Simulation summary

- hexagonal TiB2(11-20) slab, 6.0 Å film: PBE calculated energy gap 0.00 eV [measured: bulk TiB2 (P6/mmm): band gap = 0 eV (a metal, no gap)]
- Zr6N (P-31m): r²SCAN net magnetization 0.00 Bohr magnetons per atom
- RhCuAl2 (P3m1), on the lattice of AgCuAl2: optB88-vdW calculated energy gap 0.00 eV
- NiCuAl3 (P3m1): PET-OMat-S (machine-learned potential) formation energy -0.43 eV/atom
- SrBe2(BO3)(PO4) (Pc): r²SCAN net magnetization 0.00 Bohr magnetons per atom
- TaPbS2(11-20) slab (P63/mmc), 4.9 Å film: PBE electron work function 4.24 eV
- Ni3Si (Pm-3m), -0.8% uniaxial strain along [111]: PBEsol lattice constant a 3.456 Å, ρ_calc 8.210 g cm⁻³, mean nearest-neighbour (NN) spacing 2.436 Å, smallest first-neighbour distance of nickel 2.436 Å, distance from nickel to the furthest atom in its first coordination sphere 2.452 Å, mean transverse strain ε_trans 0.201 % [measured: unstrained Ni3Si (Cu3Au type, Pm-3m): density = 7.905 g/cm³; unstrained Ni3Si (Pm-3m): a = 3.504 Å]
- EuSiF6 (P42/mcm): r²SCAN volume per atom 12.6 A^3/atom
- orthorhombic BaF2 (Pnma): an optimally tuned hybrid with spin-orbit coupling calculated energy gap 11.73 eV [measured: BaF2 (cubic fluorite, Fm-3m): band gap = 11.0 eV]
- half-Heusler ScPtSb (F-43m): r2SCAN+rVV10 electron DOS mass 2.80 m_0, electron effective mass in the lightest direction 1.06 m_0, heaviest principal electron mass 1.06 m_0, CB to CB+1 separation ΔE at the CBM k-point 0.79 eV, DOS effective mass md* for holes 1.27 m_0, smallest principal effective mass of holes 0.35 m_0
- SnZn2O3 (I4/mmm): PBE density of electronic states g(E) within roughly 0.2 eV on either side of the Fermi level 0.122 states/eV per atom
- Gd2Zn17 (R-3m): r²SCAN volume per atom 15.6 A^3/atom [measured: volume = 16.19 Å³/atom (diffraction)]
- KNaAs2Te4 (P1): r2SCAN+rVV10 net magnetization 0.00 Bohr magnetons per atom
- ScZrTi2As2 (I4mm): r²SCAN ρ_calc 5.96 g cm⁻³
- antifluorite Mg2Ge: PBE Voigt–Reuss–Hill shear modulus 41.60 GPa, VRH-averaged elastic modulus E 97.78 GPa, elastic stiffness constant C11 107.1 GPa, elastic stiffness constant C12 21.70 GPa, elastic stiffness constant C44 40.89 GPa [measured: shear modulus = 46.9 GPa (single crystal, isotropic average of measured single-crystal elastic constants), C11 = 117.9 GPa, C12 = 23 GPa, C44 = 46.5 GPa (sound velocities)]
- post-perovskite NaZnF3 (Cmcm): r²SCAN ρ_calc 4.28 g cm⁻³, energy above the lowest-energy combination of other phases 13 meV atom⁻¹, cohesive energy (E_coh) 3.79 eV/atom
- TbCdBiTe (P3m1): HSE06 (remark: 4f levels left out) calculated energy gap 0.94 eV
- Rb2Cd2Si2O7 (P-31m): an optimally tuned hybrid with spin-orbit coupling calculated energy gap 5.55 eV
- Mo2CSi (P-6m2): PBEsol ρ_calc 7.843 g cm⁻³, mean nearest-neighbour (NN) spacing 2.280 Å, lattice constant a 2.954 Å, unit-cell edge length c 6.499 Å, mean Mo-site bond distance (CN = 3) 2.198 Å
- MgCd (Pmma): r²SCAN electrical resistivity at 300 K 6.4 uOhm cm
- AuBeSb (Cmc21), Be_Au^× center, 24-atom cell: PBEsol average outward relaxation of the first-neighbor shell around the defect -0.055 Å, maximum change in position of a host atom 0.212 Å
- B2 CoAl (Pm-3m): PET-OMat-S (machine-learned potential) (remark: without LO-TO splitting) ω_max(Γ) 326 cm^-1
- TaTi3Si4 (Pmmm), +3% uniaxial strain along [100], other dimensions held: PET-OMat-S (machine-learned potential) energy difference ΔE with respect to the unstrained lattice 9.631 meV atom⁻¹, uniaxial stress σ (positive in tension) 6.517 GPa
- CoRhSi2 (P21): r2SCAN+rVV10 formation energy -0.61 eV/atom
- YPdH3 (P-6m2): r²SCAN ρ_calc 5.62 g cm⁻³, energy above the lowest-energy combination of other phases 123 meV atom⁻¹, cohesive energy (E_coh) 3.56 eV/atom
- In5As2Sb3 (I-4m2), (100) surface, 4.6 Å film: PBE mean nearest-neighbour (NN) spacing 2.722 Å, film thickness measured between the outermost atomic centers 3.245 Å, minimum distance between any two atoms 2.621 Å
- Ag2MgTe2 (P-3m1): HSE06 calculated minimum direct energy gap 1.40 eV
- WP (I41md): PBE calculated energy gap 0.00 eV [measured: WP (Pnma): band gap = 0 eV (a metal, no gap)]
- Al4PN3 (R3m): PET-OMat-S (machine-learned potential) lowest zone-center optical phonon frequency (negative if imaginary) 111.7 cm^-1
- 2H-PbI2 (P-3m1), 2D slab, 2 layers: PBE+D3(BJ) cleavage energy 0.21 J m-2
- InAlP2 (P-4m2): GW (G₀W₀@PBE) calculated energy gap 2.19 eV [measured: Al0.5In0.5P (alloy, F-43m): smallest direct gap = 2.69 eV (film, 5 K)]
- KLiGeS2 (P21/m): r²SCAN formation energy -1.09 eV/atom